Simulation summary

Formula, Space group, System, Functional, Result, observed
Ba3Bi2TeO9, P-3c1, -, vdW-DF-cx, a 6.205 Å; lattice parameter c 14.717 Å, "a = 6.183, c = 14.864 Å (diffraction)"
SrZn2O3, Immm, -, r²SCAN, a 3.322 Å; lattice parameter b 4.261 Å; lattice parameter c 10.43 Å; ρ 5.991 g/cm³; average nearest-neighbor distance ⟨dNN⟩ 2.103 Å; average distance d_avg from Sr to the 8 nearest atoms 2.679 Å, -
LaRhGa5, P4/mmm, "Zn substituting for Ga (12-fold site), 1 in 20", r²SCAN, a 4.403 Å; lattice parameter c 7.014 Å; average distance from the dopant site to its 12 nearest neighbors 3.095 Å; volumetric strain based on volume per atom -0.081 %, -
Mg2Ge, P4/nmm, -, r²SCAN, a 4.200 Å; lattice parameter c 6.918 Å, -
LaTi2PdRh, I4mm, -, r²SCAN, a 4.375 Å; lattice parameter c 10.63 Å; ρ 7.246 g/cm³; average nearest-neighbor distance ⟨dNN⟩ 2.692 Å, -
NaCl-type SrS, -, -, revTPSS, a 6.041 Å, a = 6.01 Å (rock salt)
ScInN2, R-3m, -, r²SCAN, a 3.265 Å; lattice parameter c 15.69 Å; ρ 6.457 g/cm³; average nearest-neighbor distance ⟨dNN⟩ 2.278 Å; shortest N–neighbor distance in the first coordination shell 2.262 Å; largest N–ligand distance in the first coordination shell 2.328 Å, -
gray As, -, -, LDA, a 3.759 Å; lattice parameter c 10.012 Å, "a = 3.76, c = 10.548 Å (α (metallic, rhombohedral), 299 K)"
Sc2InS, R-3m, "Se_S, on 1 of 7 sublattice sites", r²SCAN, a 3.589 Å; lattice parameter c 22.69 Å; average distance from the dopant site to its 6 nearest neighbors 2.638 Å; volumetric strain based on volume per atom 1.045 %, -
Pd2InSb, P21/c, -, r²SCAN, a 7.892 Å; lattice parameter b 6.377 Å; lattice parameter c 6.209 Å; ρ 9.553 g/cm³; average nearest-neighbor distance ⟨dNN⟩ 2.667 Å; interaxial angle β in the conventional cell 90.12 degrees, -
GdPtSi, I41md, -, PBEsol, a 4.091 Å; lattice parameter c 14.30 Å; ρ 10.56 g/cm³; average nearest-neighbor distance ⟨dNN⟩ 2.615 Å; minimum nearest-neighbour distance 2.368 Å, -
KLiZnO2, C2/m, -, r²SCAN, a 10.77 Å; lattice parameter b 3.335 Å; lattice parameter c 8.208 Å; ρ 3.735 g/cm³; average nearest-neighbor distance ⟨dNN⟩ 2.117 Å; interaxial angle β in the conventional cell 120.1 degrees, -
Ag3VO4, C2/c, -, r²SCAN+D4, a 9.915 Å; lattice parameter b 4.972 Å; lattice parameter c 10.193 Å; lattice angle β 115.33 degrees, "a = 10.176, b = 4.978, c = 10.214 Å (single crystal, 100 K, single-crystal X-ray diffraction, on the paper's own axes)"
Fe4CoNi2, Fmm2, -, PBEsol, a 2.839 Å; lattice parameter b 3.920 Å; lattice parameter c 27.36 Å; ρ 8.720 g/cm³; average nearest-neighbor distance ⟨dNN⟩ 2.402 Å; shortest Co–neighbor distance in the first coordination shell 2.419 Å, -
MgHfN2, R-3m, "ε_[0001] = -1.5%, uniaxial", r²SCAN, a 3.179 Å; lattice parameter c 15.08 Å; ρ 8.714 g/cm³; average nearest-neighbor distance ⟨dNN⟩ 2.207 Å; shortest Hf–neighbor distance in the first coordination shell 2.190 Å; largest Hf–ligand distance in the first coordination shell 2.190 Å, -
Ga8As7Sb, Pm, -, r²SCAN, a 9.644 Å; lattice parameter b 4.039 Å; lattice parameter c 9.648 Å, -
YCu4Al2, I4/mmm, "Ni_Cu, on 1 of 16 sublattice sites", r²SCAN, a 6.340 Å; lattice parameter c 5.106 Å; average distance from the dopant site to its 11 nearest neighbors 2.687 Å; volumetric strain based on volume per atom -0.422 %, -
MgAl2GeN4, Amm2, -, r²SCAN, a 3.143 Å; lattice parameter b 6.344 Å; lattice parameter c 8.925 Å; ρ 3.861 g/cm³; average nearest-neighbor distance ⟨dNN⟩ 1.864 Å; average distance d_avg from Al to the 4 nearest atoms 1.907 Å, -
Sc3Co2Al4, P-6, -, r²SCAN, a 7.266 Å; lattice parameter c 3.235 Å, -
Ba2ZnV2O8, P21/c, -, B3LYP, a 8.143 Å; lattice parameter b 16.472 Å; lattice parameter c 6.189 Å; lattice angle β 90.31 degrees, -
YbVO4, I41/amd, -, SCAN, a 7.013 Å; lattice parameter c 6.209 Å, "a = 7.034, c = 6.243 Å (tetragonal)"
Y5N, R-3m, "O substituting for N, 1 in 4", r²SCAN, a 3.539 Å; lattice parameter c 44.58 Å; average distance from the dopant site to its 6 nearest neighbors 2.460 Å; volumetric strain based on volume per atom -0.313 %, -
β-Co2As2O7, C2/m, pressurized to 10 GPa, HSE06, a 6.393 Å; lattice parameter b 8.264 Å; lattice parameter c 4.716 Å; ρ 5.154 g/cm³; average nearest-neighbor distance ⟨dNN⟩ 1.729 Å; change in cell volume -7.040 %, -
Ga2AlTe3, C2/m, "ε_[010] = +2.4%, uniaxial", r²SCAN+D3(BJ), a 17.52 Å; lattice parameter b 4.190 Å; lattice parameter c 10.64 Å; ρ 4.877 g/cm³; average nearest-neighbor distance ⟨dNN⟩ 2.554 Å; shortest Al–neighbor distance in the first coordination shell 2.464 Å, -
Heusler Ru2MnSi, -, -, vdW-DF3-opt2, a 5.879 Å, a = 5.887 Å (powder)
FePtPdNi, Pmm2, -, PBEsol, a 3.767 Å; lattice parameter b 3.773 Å; lattice parameter c 11.03 Å; ρ 13.21 g/cm³; average nearest-neighbor distance ⟨dNN⟩ 2.598 Å; shortest Ni–neighbor distance in the first coordination shell 2.548 Å, -
Zn3P2S8, P-4n2, -, PBE, a 7.918 Å; lattice parameter c 9.192 Å, "a = 7.823, c = 9.053 Å (diffraction)"
scheelite-type CaMoO4, I41/a, "Lu_Mo, doped with 25% lutetium", HSE06, a 5.351 Å; lattice parameter c 11.45 Å; average distance from the dopant site to its 4 nearest neighbors 2.118 Å; volumetric strain based on volume per atom 4.141 %, -
rock-salt SrO, -, -, vdW-DF2, a 5.267 Å, "a = 5.16 Å (rocksalt, 298 K)"
BaCa3Se4, P4/mmm, pressurized to 2 GPa, r²SCAN, a 4.314 Å; lattice parameter c 12.07 Å; ρ 4.239 g/cm³; average nearest-neighbor distance ⟨dNN⟩ 2.933 Å; shortest Ba–neighbor distance in the first coordination shell 3.050 Å; largest Ba–ligand distance in the first coordination shell 3.166 Å, -
Rh4CuAl5, P4/mmm, -2.4% biaxial strain in the (001) plane, r²SCAN, a 2.893 Å; lattice parameter c 15.33 Å; ρ 7.893 g/cm³; average nearest-neighbor distance ⟨dNN⟩ 2.555 Å; shortest Rh–neighbor distance in the first coordination shell 2.555 Å; largest Rh–ligand distance in the first coordination shell 2.563 Å, -
V5Si3, P63/mcm, -, r²SCAN, a 7.105 Å; lattice parameter c 4.801 Å, "a = 7.141 Å (Mn5Si3 type, carbon-stabilised)"